First-principles data

Within PBEsol, tetragonal CuPN2 (I-42d) is found to have a softest optical mode frequency at q = 0 (negative if unstable) of 118.7 1/cm, an α_V/3 (300 K) of 6.543 10⁻⁶/K, a mode-averaged Grüneisen parameter at T = 300 K of 1.563, an isobaric heat capacity C_p at T = 300 K of 65.04 J/(mol K) and an entropy S at T = 298.15 K of 63.36 J/(mol K).
Within PET-OMAD-S (machine-learned potential), 2H delafossite AuAlO2 is found to have a softest optical mode frequency at q = 0 (negative if unstable) of 60.51 1/cm, an α_V/3 (300 K) of 7.503 10⁻⁶/K, a basal-plane linear expansion coefficient α_⊥ at 300 K of 8.833 10⁻⁶/K, a linear expansion coefficient α_∥c at 300 K of 4.841 10⁻⁶/K, a mode-averaged Grüneisen parameter at T = 300 K of 1.471 and an isobaric heat capacity C_p at T = 300 K of 75.08 J/(mol K).
Within PBEsol, cubic ScZr3C (Pm-3m) is found to have a softest optical mode frequency at q = 0 (negative if unstable) of 136.8 1/cm, an α_V/3 (300 K) of 4.834 10⁻⁶/K, a mode-averaged Grüneisen parameter at T = 300 K of 0.914, an isobaric heat capacity C_p at T = 300 K of 115.45 J/(mol K) and an entropy S at T = 298.15 K of 154.45 J/(mol K).
Within PET-OMAD-S (machine-learned potential), WC-type ZrSe (P-6m2) is found to have a softest optical mode frequency at q = 0 (negative if unstable) of 236.1 1/cm, an α_V/3 (300 K) of 8.468 10⁻⁶/K, a mode-averaged Grüneisen parameter at T = 300 K of 1.505, an isobaric heat capacity C_p at T = 300 K of 47.26 J/(mol K) and an entropy S at T = 298.15 K of 60.90 J/(mol K).
HfRuIrAl (F-43m) was studied in PBEsol, where its softest optical mode frequency at q = 0 (negative if unstable) equals 173.9 1/cm, its α_V/3 (300 K) equals 6.398 10⁻⁶/K, its mode-averaged Grüneisen parameter at T = 300 K equals 1.768, its isobaric heat capacity C_p at T = 300 K equals 93.08 J/(mol K) and its entropy S at T = 298.15 K equals 118.00 J/(mol K).
Ru2PtNi (Pmmm) was studied in PBEsol, where its softest optical mode frequency at q = 0 (negative if unstable) equals 133.7 1/cm, its α_V/3 (300 K) equals 8.119 10⁻⁶/K, its mode-averaged Grüneisen parameter at T = 300 K equals 2.342, its isobaric heat capacity C_p at T = 300 K equals 99.84 J/(mol K) and its entropy S at T = 298.15 K equals 130.84 J/(mol K).
Heusler ZrCu2In (2 GPa) was studied in PET-OMAD-S (machine-learned potential), where its softest optical mode frequency at q = 0 (negative if unstable) equals 135.8 1/cm, its α_V/3 (300 K) equals 13.37 10⁻⁶/K, its mode-averaged Grüneisen parameter at T = 300 K equals 2.044, its isobaric heat capacity C_p at T = 300 K equals 98.04 J/(mol K) and its entropy S at T = 298.15 K equals 147.56 J/(mol K).
tetragonal AgIn3As2Te2 (P-4m2) was studied in r²SCAN, where its softest optical mode frequency at q = 0 (negative if unstable) equals 27.28 1/cm, its α_V/3 (300 K) equals 6.412 10⁻⁶/K, its mode-averaged Grüneisen parameter at T = 300 K equals 0.730, its isobaric heat capacity C_p at T = 300 K equals 193.36 J/(mol K) and its entropy S at T = 298.15 K equals 344.24 J/(mol K).
ZrTe2 (C2/m) was studied in PET-OMAD-S (machine-learned potential), where its softest optical mode frequency at q = 0 (negative if unstable) equals 46.82 1/cm, its α_V/3 (300 K) equals 17.44 10⁻⁶/K, its mode-averaged Grüneisen parameter at T = 300 K equals 1.463, its isobaric heat capacity C_p at T = 300 K equals 74.22 J/(mol K) and its entropy S at T = 298.15 K equals 128.22 J/(mol K). Measurements on ZrTe2 (P-3m1) find a heat capacity of 74.1 J/(mol K) (298.15 K, low-temperature calorimetry) and a standard entropy of 124.2 J/(mol K) (298.15 K, low-temperature calorimetry).
cubic Sr2PtPd (Fm-3m) was studied in PBEsol, where its softest optical mode frequency at q = 0 (negative if unstable) equals 58.45 1/cm, its α_V/3 (300 K) equals 16.62 10⁻⁶/K, its mode-averaged Grüneisen parameter at T = 300 K equals 1.697, its isobaric heat capacity C_p at T = 300 K equals 101.08 J/(mol K) and its entropy S at T = 298.15 K equals 197.28 J/(mol K).
Within PBEsol, Mg4SSe2Te (P-4m2) is found to have a softest optical mode frequency at q = 0 (negative if unstable) of 47.08 1/cm, a mean clamped-ion dielectric constant of 4.899, an α_V/3 (300 K) of 4.607 10⁻⁶/K, a mode-averaged Grüneisen parameter at T = 300 K of 0.453, an isobaric heat capacity C_p at T = 300 K of 183.60 J/(mol K) and an entropy S at T = 298.15 K of 262.64 J/(mol K).
Within r²SCAN, orthorhombic ZrGe (Cmcm) is found to have a softest optical mode frequency at q = 0 (negative if unstable) of 102.5 1/cm, an α_V/3 (300 K) of 9.834 10⁻⁶/K, a mode-averaged Grüneisen parameter at T = 300 K of 1.836, an isobaric heat capacity C_p at T = 300 K of 48.08 J/(mol K) and an entropy S at T = 298.15 K of 62.96 J/(mol K).
Within PET-OMAD-S (machine-learned potential), monoclinic NiSbAs (P21/c) is found to have a softest optical mode frequency at q = 0 (negative if unstable) of 62.62 1/cm, an α_V/3 (300 K) of 10.83 10⁻⁶/K, a mode-averaged Grüneisen parameter at T = 300 K of 1.617, an isobaric heat capacity C_p at T = 300 K of 71.49 J/(mol K) and an entropy S at T = 298.15 K of 98.64 J/(mol K).
Within PBEsol, cubic Sr2AuP (Fm-3m) is found to have a softest optical mode frequency at q = 0 (negative if unstable) of 74.45 1/cm, an α_V/3 (300 K) of 16.93 10⁻⁶/K, a mode-averaged Grüneisen parameter at T = 300 K of 1.642, an isobaric heat capacity C_p at T = 300 K of 99.52 J/(mol K), an entropy S at T = 298.15 K of 178.20 J/(mol K) and a Δn (n_e − n_o) of 0.000.
Within r²SCAN, orthorhombic ordered Ge0.5Si0.5O2 (Cmmm) is found to have a softest optical mode frequency at q = 0 (negative if unstable) of 196.0 1/cm, an α_V/3 (300 K) of 4.260 10⁻⁶/K, a mode-averaged Grüneisen parameter at T = 300 K of 1.190, an isobaric heat capacity C_p at T = 300 K of 46.17 J/(mol K) and an entropy S at T = 298.15 K of 31.86 J/(mol K).
cubic Nb3Co (Pm-3n) was studied in PBEsol, where its softest optical mode frequency at q = 0 (negative if unstable) equals 117.7 1/cm, its α_V/3 (300 K) equals 6.093 10⁻⁶/K, its mode-averaged Grüneisen parameter at T = 300 K equals 1.488, its isobaric heat capacity C_p at T = 300 K equals 97.76 J/(mol K) and its entropy S at T = 298.15 K equals 131.64 J/(mol K).